Simulation summary

Electrons in Y2CrO6 [C2/c] was studied in r2SCAN + spin-orbit coupling (remark: The electrons are so heavy that they may hop rather than move in bands, which the calculation assumes), where its Seebeck coefficient at 900 K (doping 1e+18 per cm³) equals -860 μV/K, its Seebeck coefficient at 900 K (doping 1e+19 per cm³) equals -661 μV/K, its Seebeck coefficient at 900 K (doping 1e+20 per cm³) equals -463 μV/K and its Seebeck coefficient at 900 K (doping 1e+21 per cm³) equals -268 μV/K. Within r2SCAN with HSE06 band edges, O vacancy in Ba3(AsO4)2 [R-3m] (site 18h at 0.16 0.84 0.57) (remark: further charges may be stable) is found to have a transition level above valence band (+2/0) of 2.43 eV and a transition level below conduction band (+2/0) of 3.85 eV. Ag2WSe4 [I-42m] was studied in r2SCAN+rVV10 and r2SCAN, where its largest longitudinal e equals 0.05 C/m², its largest longitudinal d equals 1.7 pC/N, its largest shear d equals 4.4 pC/N, its size of hydrostatic d equals 0.0 pC/N, its largest longitudinal g equals 26.6 mV m/N and its largest thickness coupling k2 equals 0.1 %. In experiments on ZnSnP2 (I-42d), the thermal conductivity is 4.2 W/(m K) (polycrystal, 300 K, flash thermal diffusivity). chalcopyrite ZnSnP2 (T = 300 K) was studied in r2SCAN, where its lattice thermal conductivity (a) equals 38 W/(m K), its lattice thermal conductivity (b) equals 38 W/(m K) and its lattice thermal conductivity (c) equals 39 W/(m K). Within r2SCAN+rVV10, Ba4Au2AsP [P2/m] is found to have a gap slope with pressure of 9.8 meV/GPa, a computed gap slope with log volume of -0.28 eV, a computed least direct gap slope with log volume of -0.20 eV and a hydrostatic bulk modulus of 28.9 GPa. Sb2Se [P1] was studied in HSE06, where its computed least direct gap equals 0.90 eV, its computed band gap with spin-orbit coupling equals 0.64 eV and its computed least direct gap with spin-orbit coupling equals 0.82 eV. Within r2SCAN + spin-orbit coupling, Hf2Fe3Ru [P63/mmc] is found to have a magnetic anisotropy constant of 2.57 MJ/m³, a magnetic anisotropy energy of 0.48 meV per magnetic atom, a magnetic anisotropy field of 8.1 T, a magnetic hardness parameter of 2.25, a bound on the energy product of 127 kJ/m³ and a spin magnetisation of 0.80 T. Within HSE06 with r2SCAN's spin-orbit shift, SnS/SiH bilayer is found to have a computed lower sheet's gap of 2.91 eV and a computed upper sheet's gap of 2.13 eV. Zr2AuZn [I4/mmm] was studied in r2SCAN, where its formation energy equals -0.40 eV per atom. Measurements on CaSO4 (Cmcm) find a thermal conductivity of 5.15 W/(m K) (anhydrite, 273 K) and a thermal conductivity of 5.1 W/(m K) (anhydrite, 298 K, average of literature measurements, mostly 20-35 C). Within r2SCAN+rVV10, anhydrite II (CaSO4) is found to have a lattice thermal conductivity along a at 300 K by the Boltzmann equation in r2SCAN of 5.84 W/(m K), a lattice thermal conductivity along b at 300 K by the Boltzmann equation in r2SCAN of 6.36 W/(m K), a lattice thermal conductivity along c at 300 K by the Boltzmann equation in r2SCAN of 5.72 W/(m K), a free path beyond which half of the heat is carried at 300 K by the Boltzmann equation in r2SCAN of 16.3 nm, a mean lattice thermal conductivity with one isotope of each element at 300 K by the Boltzmann equation in r2SCAN of 6.02 W/(m K) and a share of the heat-carrying phonons' scattering that is by four-phonon collisions at 300 K by the Boltzmann equation in r2SCAN of 21.2 %. Within r2SCAN+rVV10, 2H-MoSeS (T = 300 K) is found to have a frequency below which heat is carried (50%) of 83 cm-1 and a frequency below which heat is carried (90%) of 143 cm-1. orthorhombic ZnGeN2 [Pna21] (T = 300 K) was studied in r2SCAN, where its lattice thermal conductivity (a) equals 62 W/(m K), its lattice thermal conductivity (b) equals 64 W/(m K) and its lattice thermal conductivity (c) equals 66 W/(m K). A15 W (-1% strain applied along the [110] axis) was studied in PBEsol, where its energy relative to the unstrained cell equals 1.770 meV/atom and its uniaxial stress, positive in tension equals -3.425 GPa. Within r2SCAN, La2RhAl7 [P-4m2] is found to have a field gradient Vzz (La) of 3.08 ×10²¹ V/m², a field gradient's asymmetry (La) of 0.73, a quadrupole coupling size (La) of 15.3 MHz, a highest NQR line (La) of 3.10 MHz, a field gradient Vzz (Rh) of -3.15 ×10²¹ V/m² and a field gradient's asymmetry (Rh) of 0.00. NbRu2Al6 [Fmmm] was studied in mBEEF (remark: doubtful), where its volume equals 14.6 Å³ per atom. SrPb2O2Cl2 [C2/m] was studied in HSE06, where its computed band gap equals 3.38 eV. Within r2SCAN+rVV10, iron-57 Mössbauer spectra of C18H28FeN14O2Se2 [P-1] is found to have an isomer shift against α-iron (Fe) of 0.37 mm/s, a quadrupole splitting (Fe) of -0.26 mm/s, a field gradient Vzz (Fe) of -1.55 ×10²¹ V/m² and a field gradient's asymmetry (Fe) of 0.23. Within r2SCAN+rVV10, Mg4TeSe2S [P-4m2] is found to have a volume of 26.8 Å³ per atom. Zn2FeSbO6 [P21/m] was studied in r2SCAN+U, where its electrons per atom (filled shells, Sb 5p) equals 1.1, its band centre from the valence band top (filled shells, Sb 5p) equals -5.25 eV, its electrons per atom (filled shells, O 2p) equals 5.2 and its band centre from the valence band top (filled shells, O 2p) equals -2.84 eV. Within AM05, MgSiPAs [I212121] is found to have a lowest optical phonon at the zone centre (negative if imaginary) of 92.38 cm⁻¹. Within r2SCAN, ZrPdAs2 [P4/nmm] is found to have a colour CIELAB (L*) of 80, a colour CIELAB (a*) of 3, a colour CIELAB (b*) of -1 and a colour CIELAB (C*) of 3. Within HSE06, Rb2MoO2S2 [C2/c] is found to have a computed band gap of 2.91 eV. Within N12, Bi substituting for Cd in chalcopyrite CdGeAs2 [I-42d] (1 in 8) is found to have a computed gap between filled and empty levels of 0.000 eV. C4H12Br4FeAs [F-43m] (at p = 1 GPa) was studied in HSE06+D3, where its net magnetic moment equals 0.23 μB per atom. Within r2SCAN, RbNbO(SO4)2 [Pnma] is found to have a computed least direct gap of 3.42 eV. Ni2CrSnO6 [R3] was studied in r2SCAN+U, where its electrons per atom (filled shells, Ni 3d) equals 8.1, its band centre from the Fermi level (filled shells, Ni 3d) equals -3.35 eV, its electrons per atom (filled shells, Cr 3d) equals 4.0, its band centre from the Fermi level (filled shells, Cr 3d) equals -2.63 eV, its electrons per atom (filled shells, Sn 5s) equals 0.6 and its band centre from the Fermi level (filled shells, Sn 5s) equals -7.37 eV. GdFeB4 [Pbam] was studied in r2SCAN, where its Young's modulus equals 415 GPa, its Poisson ratio equals 0.14, its density equals 7.27 g/cm³, its hydrostatic bulk modulus equals 190 GPa, its universal anisotropy index equals 0.13 and its bulk over shear modulus equals 1.05. Within PET-OMAD-S (machine-learned potential), Y3In3ZrTe8 [R-3m] is found to have a lowest optical phonon at the zone centre (negative if imaginary) of 40.26 cm⁻¹. NiAs-type NbS (under biaxial strain of -3% in the (10-10) plane) was studied in PBEsol, where its density of states within about 0.2 eV of the Fermi level equals 0.578 states/eV per atom, its mean Fermi velocity equals 5.658 10⁵ m/s, its energy relative to the unstrained cell equals 26.91 meV/atom and its mean in-plane stress, positive in tension equals -10.25 GPa. Within AFQMC on cohesion (against r2SCAN), Ge2O(BO3)2 [C2] is found to have a correction by AFQMC to the cohesive energy of -0.01 eV per atom. BaRh(PO4)2 [C2/m] (T = 600 K) was studied in r2SCAN, where its lattice thermal conductivity (a) equals 1.3 W/(m K), its lattice thermal conductivity (b) equals 1.8 W/(m K) and its lattice thermal conductivity (c) equals 0.77 W/(m K). CaCoP2O7 [P-1] was studied in r2SCAN+U, where its gap slope with pressure equals -7.4 meV/GPa, its computed gap slope with log volume equals 0.54 eV, its computed least direct gap slope with log volume equals 0.43 eV, its log moment slope with log volume equals 0.00 and its hydrostatic bulk modulus equals 72.2 GPa.